Ga4SnSb2Te (I-42m), Zn interstitial defect (Zn(i)); r²SCAN+rVV10, against HSE06's band edges; defect's donor level, below the conduction-band bottom 0.57 eV; defect's deepest level, from the nearer band edge 0.21 eV
Cu3FeCr8Se16 (P-4m2); r²SCAN; states at the Fermi level 0.23 per eV per atom
RbCaTiBr6 (C2/c); r²SCAN+U+rVV10; site moments (Ti) 0.89 μB
In3GaN4 (Cm), N-on-In antisite defect (N(In)), 2a site (0, 0, 0), in equilibrium with the host's decomposition products; r²SCAN with HSE06 band edges (remark: further charges may be stable); formation energy with Fermi level in mid gap 4.75 eV
LiBaGaP2(100) slab (C2/m), t_film = 16.2 Å; DFT-LDA; surface electron affinity 3.14 eV
C10H16N4O2 (P-1); r²SCAN+rVV10; volume 8.0 Å³/atom
IrPdPt6 (P4/mmm); r²SCAN; unscreened plasma energy of free electrons 6.36 eV; least unscreened plasma energy over polarisations 5.38 eV; plasmonic quality −ε1/ε2 at 633 nm 1.0; sunlight absorbed by an opaque piece 20 %; daylight through a 10 nm film 15 %; width of hyperbolic range 0.00 eV
MnRh4Al3 (I4/mmm); r²SCAN; shear modulus 114 GPa; Young's modulus 289 GPa; Poisson ratio 0.27; density 8.48 g/cm³; hydrostatic bulk modulus 206 GPa; universal anisotropy index 0.03
PdAsO4 (Pnc2); r²SCAN; field gradient Vzz (As) -3.67 ×10²¹ V/m²; field gradient's asymmetry (As) 0.47; quadrupole coupling size (As) 27.6 MHz; highest NQR line (As) 14.3 MHz
gamma-molybdenum monocarbide (P-6m2); r²SCAN; reflectance (450 nm) 55 %; reflectance (550 nm) 49 %; reflectance (633 nm) 47 %; reflectance (650 nm) 47 %
Rb2AgF5 (P4/mmm); r²SCAN; mean phonon frequency (Rb) 68 cm-1; mean phonon frequency (Ag) 201 cm-1; mean phonon frequency (F) 230 cm-1
RaThSb2 (R-3m); r²SCAN shifted to the HSE06 gap with spin–orbit coupling; theoretical onset above band gap 0.39 eV; onset of direct absorption at 10 per μm 1.23 eV; direct absorption at 589 nm 33 per μm; efficiency of an ideal solar cell 0.5 μm thick by direct absorption 0.8 %
KTlAl2Cl8 (R-3); r²SCAN shifted to the HSE06 gap with spin–orbit coupling; refractive index at 589 nm (across c) 1.71; refractive index at 589 nm (along c) 1.72
cuprous aluminum tetrachloride (CuAlCl4) (C2); DD-r²SCANH; theoretical band gap 6.68 eV; vs experimental value: CuAlCl4 (P-42c): optical gap = 4.3 eV (powder, diffuse reflectance edge)
ZrPb2 (P6222), (20-21) surface; r²SCAN; surface energy 0.86 J/m2
BaCd2SbP (P3m1); r²SCAN+rVV10; mean Bader basin volume (Ba) 27.8 Å³; mean Bader basin volume (Cd) 23.1 Å³; mean Bader basin volume (Sb) 38.5 Å³; mean Bader basin volume (P) 31.1 Å³